Computed values

NiSn in P63/mmc, -1.5% uniaxial strain along [0001] by PBEsol+DMFT -> Sommerfeld coefficient 2.874 mJ/(mol K²)
orthorhombic SnNi<sub>5</sub> in Cmmm by PBEsol+DMFT -> Sommerfeld coefficient 28.860 mJ/(mol K²)
hexagonal Al<sub>3</sub>NiY<sub>3</sub>Ge<sub>2</sub> in P-62m by PBEsol+DMFT -> Sommerfeld coefficient 9.324 mJ/(mol K²)
orthorhombic RuV<sub>5</sub> in Cmmm by PBEsol+DMFT -> Sommerfeld coefficient 18.216 mJ/(mol K²)
tetragonal AuFeY<sub>2</sub> in P4/mmm, +1.5% biaxial strain in the (001) plane, other dimensions held by PBEsol+DMFT -> Sommerfeld coefficient 16.300 mJ/(mol K²)
rhombohedral Fe<sub>6</sub>MgGe<sub>4</sub> in R-3m by PBEsol+DMFT -> Sommerfeld coefficient 220.4 mJ/(mol K²)
hexagonal SnNi<sub>3</sub> in P6<sub>3</sub>/mmc, -0.8% biaxial strain in the (0001) plane by PBEsol+DMFT -> Sommerfeld coefficient 6.944 mJ/(mol K²) [observed: SnNi3 (P63/mmc): Sommerfeld coefficient 9 mJ/(mol K²) (from the heat capacity, on a polycrystal)]
tetragonal Al<sub>5</sub>IrTi in P4/mmm by PBEsol+DMFT -> Sommerfeld coefficient 7.819 mJ/(mol K²)
orthorhombic Ni<sub>2</sub>RhCr in F222, +2.4% biaxial strain in the (001) plane by PBEsol+DMFT -> Sommerfeld coefficient 38.888 mJ/(mol K²)
monoclinic CrCu<sub>2</sub>Se<sub>4</sub> in C2 by PBEsol+DMFT -> Sommerfeld coefficient 6.419 mJ/(mol K²)
trigonal CV<sub>2</sub> in P-3m1 by PBEsol+DMFT -> Sommerfeld coefficient 3.111 mJ/(mol K²) [observed: VC0.5 (alloy, orthorhombic, Pbcn): Sommerfeld coefficient 2.27 mJ/(mol K²)]
tetragonal NiZnP in I4/mmm by PBEsol+DMFT -> Sommerfeld coefficient 1.734 mJ/(mol K²)
rhombohedral GaCu<sub>3</sub>Ti<sub>2</sub> in R-3m, on the lattice of Sc2Cu3Ga by PBEsol+DMFT -> Sommerfeld coefficient 73.86 mJ/(mol K²)
tetragonal PtV<sub>8</sub> in I4/mmm by PBEsol+DMFT -> Sommerfeld coefficient 27.360 mJ/(mol K²)
tetragonal NiIrSi in P4/nmm by PBEsol+DMFT -> Sommerfeld coefficient 7.260 mJ/(mol K²)
trigonal MoWSn<sub>2</sub>Se<sub>8</sub> in P3m1 by PBEsol+DMFT -> Sommerfeld coefficient 5.62 mJ/(mol K²)
rhombohedral Al<sub>3</sub>CuCo<sub>3</sub> in R3m, +3% uniaxial strain along [0001] by PBEsol+DMFT -> Sommerfeld coefficient 54.348 mJ/(mol K²)
Sc3Ni6ZnIn2 in Immm by PBEsol+DMFT -> Sommerfeld coefficient 22.08 mJ/(mol K²)
NiZnTe in F-43m by PBEsol+DMFT -> Sommerfeld coefficient 2.223 mJ/(mol K²)
VMo2CrO6 in R3 by PBEsol+DMFT -> Sommerfeld coefficient 15.61 mJ/(mol K²)
Y2WMo in P4mm by PBEsol+DMFT -> Sommerfeld coefficient 9.028 mJ/(mol K²)
orthorhombic MoRhO<sub>5</sub> in Pmma by PBEsol+DMFT -> Sommerfeld coefficient 6.335 mJ/(mol K²)
Fe5BGe2 in I4/mcm by PBEsol+DMFT -> Sommerfeld coefficient 75.184 mJ/(mol K²)
tetragonal Cu<sub>8</sub>Co in I4/mmm by PBEsol+DMFT -> Sommerfeld coefficient 48.186 mJ/(mol K²)